DFT results

[r²SCAN] tetragonal Rh6FeNb [P4/mmm, #123]: lightness (L*) = 86, a* = 1, b* (CIELAB color) = -1, C*ab = 1
[r²SCAN] orthorhombic PaSr2O4 [Pbam, #55]: mean Bader effective charge QB of Sr = 1.56 e, mean Bader effective charge QB of Pa = 2.58 e, mean Bader effective charge QB of O = -1.42 e
[r²SCAN] orthorhombic K2AlF5·H2O [Cmcm, #63]: modulus of rigidity (G) = 11.9 GPa, E = 31.2 GPa, ν = 0.31, theoretical density = 2.68 g/cm³, bulk modulus (K) = 20.9 GPa, universal anisotropy = 5.2
[r²SCAN] orthorhombic In4Pd2MgLa [Amm2, #38]: ε1 at 633 nm = -4.7, absorptive part ε2 of the complex permittivity for 633 nm light = 21
[r²SCAN] hexagonal Cu6LaSr2 [P6/mmm, #191]: modulus of rigidity (G) = 20.0 GPa, E = 53.6 GPa, ν = 0.34, theoretical density = 5.95 g/cm³, bulk modulus (K) = 55.3 GPa, universal anisotropy = 0.14
[r²SCAN] CuMgF5 [C2/c]: formation energy = -2.5 eV atom⁻¹
[GGA-PBEsol] trigonal Hf4CN3 [P-3m1, #164]: wavenumber of the lowest-lying optical phonon at the Brillouin zone centre (negative if imaginary) = 84.78 1/cm, phonon-limited basal-plane resistivity at 300 K = 27.34 μΩ cm, phonon-limited resistivity along the c axis at 300 K = 11.55 μΩ cm, EPC constant λ = 0.412, average distance an electron travels between collisions at 300 K = 8.305 nm
[a hybrid's calculation of manganese's light (HSE06 ΔSCF on r²SCAN+U's structure, scaled to measurement)] lime (CaO): Mn²⁺ emission energy = 2.106 eV
[r²SCAN+rVV10] monoclinic MgGe3Te4 [Cm, #8], temperature: 300: highest principal lattice thermal conductivity (LTC) at 300 K from an r2SCAN phonon BTE calculation = 2.46 W/m·K, lattice contribution to the thermal conductivity at 300 K (directional average, single isotope per element, r2SCAN + BTE) = 1.99 W/m·K, fractional four-phonon contribution to the inverse lifetime of heat-carrying phonons at 300 K from Boltzmann transport theory at the r2SCAN level = 17.4 %, cutoff MFP giving half of the total lattice thermal conductivity at 300 K by the BTE with the r2SCAN meta-GGA = 8.0 nm, a-axis lattice thermal conductivity at 300 K (r2SCAN, phonon BTE) = 1.79 W/m·K, κph(300 K) parallel to b from the Peierls–Boltzmann equation at the r²SCAN level = 2.46 W/m·K
[r²SCAN] Sr2Au4InSn3 [P-4m2]: average volume per atom = 25 Å3/atom
[r²SCAN] Sc2GaB2 [Cmmm]: small-sphere absorption in water over the 400–700 nm range = 13 μm²/μm³, small-sphere absorption in water over the 700–1350 nm range = 8.2 μm²/μm³
[r²SCAN+rVV10] triclinic C14H18BrNO3S [P-1, #2]: main component Vzz of the EFG tensor at N = -13.3 ×10²¹ V/m², ηQ(N) = 0.66, magnitude of the N quadrupole coupling constant = 6.56 MHz, highest ν_NQR(N) = 6.01 MHz, main component Vzz of the EFG tensor at S = 4.23 ×10²¹ V/m², ηQ(S) = 0.08